DFT results

r2SCAN+D4 gives neutral H in an interstitial position in t-selenium (27 atoms per supercell) (remark: doubtful) a net spin moment of the cell of 0.333 μB and a largest spin moment on one atom of 0.093 μB. When PbTe (Fm-3m) is measured, the highest zone-centre phonon is 31.7 cm⁻¹ (a transverse optical mode, at 300 K). DFT (LDA) predicts that altaite (lead(II) telluride) (remark: without LO-TO splitting) has a top optical phonon of 47 cm-1. DFT (r2SCAN) predicts that Be3 Li1 Mg1 Ni1 in R3m has a density of 2.91 g/cm³, an energy above competing phases of 142 meV/atom, a cohesive energy of 3.30 eV/atom and a states at Fermi level of 0.40 per eV per atom. r2SCAN+rVV10 predicts that Br7 F3 Nb2 in P-1 has a density of 3.78 g/cm³, an energy above competing phases of 18 meV/atom and a cohesive energy of 3.91 eV/atom. DFT-PBEsol gives SrCaCd4P4 in C2/m a hole mass (harmonic mean over directions) of 0.164 m_e, a shear modulus (Hill average) of 37.29 GPa, a Young's modulus (Hill average) of 93.23 GPa, a highest zone-centre vibration of the computed cell of 293.2 cm⁻¹, an energy of mixing from CaCd2P2 and SrCd2P2 in the P-3m1 structure of 4.590 meV/atom and a Poisson's ratio (Hill average) of 0.250. DFT (r2SCAN) gives Al3 Mg3 Si2 Zn1 in P-62m a density of 2.92 g/cm³, an energy above competing phases of 41 meV/atom, a cohesive energy of 3.04 eV/atom and a states at Fermi level of 0.22 per eV per atom. r2SCAN+U gives Mn1 O7 V2 in R-3 a net moment of 0.0 μB/atom. DFT (r2SCAN) gives LiRuGe in Pnma a density of 6.99 g/cm³, an energy above competing phases of 8 meV/atom, a cohesive energy of 4.23 eV/atom and a states at Fermi level of 0.42 per eV per atom. DFT (r2SCAN) gives Ag4 Si2 Sr1 in Cmmm a shear modulus of 34.9 GPa and a Young's modulus of 92 GPa. MACE-MPA-0 (machine-learned potential) predicts that CdSiCSe in P3m1 has an elastic constant C11 of 46.23 GPa, an elastic constant C12 of 49.45 GPa, an elastic constant C13 of 42.80 GPa, an elastic constant C33 of 134.4 GPa and an elastic constant C44 of 4.63 GPa. anisotropic Eliashberg theory in PBEsol gives B2 Co4 Sc1 Si2 Y1 in P4/mmm a superconducting temperature by anisotropic Eliashberg theory of 0.0 K. DFT (r2SCAN) predicts that ordered Na2.5Li0.5Sn in I-42d has a least plasma energy over polarisations of 2.87 eV, a share of sunlight that a flat surface absorbs of 51 %, a plasmonic quality −ε1/ε2 at 633 nm of 0.00, a reflectance at 633 nm of 27 %, a contrast of the reflectance between polarisations at 633 nm of 1 points and a ratio of the second-greatest to the greatest of the three principal plasma energies of 0.91.